DFT results

PBEsol gives cubic diamond (carbon) (at 8 GPa) (remark: without LO-TO splitting) a top zone-centre optical mode of 1328 cm^-1. In the lab, C (diamond, Fd-3m) at ambient pressure shows a highest zone-centre phonon of 1332 cm⁻¹ (single crystal, T2g, Raman).

HSEsol gives Mn4O3S3 (space group R32) (+3% biaxial strain in the (0001) plane, other dimensions held) a largest local spin magnetic moment μ_spin of 4.486 μ_B.

HSE06 gives zinc tungsten nitride (Zn3WN4) (space group P-43m, #215) a theoretical min. direct gap of 3.61 eV.

r2SCAN gives BaI2 (space group P-3m1) a cell volume per atom of 54.8 Å³/atom. In the lab, BaI2 (Pnma) shows a volume of 42.18 Å³/atom (diffraction).

a learned potential, quasi-harmonic to first order, on a structure that the potential relaxed and DFT didn't predicts that LuMnC2 (space group P63/mmc) has an αL (directional avg., 300 K, ML potential) of 7.1 10⁻⁶/K, an average coefficient of linear thermal expansion between 300 and 1000 K from a machine-learned interatomic potential of 8.3 10⁻⁶/K, a Grüneisen γ (300 K, ML potential) of 1.20, a (∂P/∂T)_V at 300 K from a machine-learned interatomic potential of 3.25 MPa/K, a lattice thermal expansion coefficient (1/a)(da/dT) at 300 K with an ML potential of 7.2 10⁻⁶/K and a linear thermal expansivity parallel to b at T = 300 K (machine-learned force field) of 7.2 10⁻⁶/K.

r2SCAN gives scandium rhenium carbide (ScReC2) (space group P63/mmc, #194) a net transport spin polarization along the majority-spin direction of 0.0 %, an ωp,min over all directions of 0.28 eV, an intraband plasma frequency maximised over crystal directions of 2.39 eV, a resistivity scaling figure of merit ρ0 × λ of 74.5 10⁻¹⁶ Ω m², a best-axis resistivity scaling figure of merit ρ0 × λ of 50.0 10⁻¹⁶ Ω m² and a Fermi speed of 5.35 10⁵ m/s.

G0W0@r2SCAN (with r2SCAN's spin-orbit coupling added) gives cesium yttrium selenide (CsYSe4) (space group P4/nbm, #125) a theoretical Eg^dir (G0W0+SOC) of 2.43 eV and a theoretical energy difference between the lowest direct and fundamental quasiparticle gaps (G₀W₀ including spin–orbit coupling) of 0.66 eV.

r2SCAN gives zinc-blende Ge0.5Si0.5 (space group F-43m, #216) a cell volume per atom of 21.3 Å³/atom.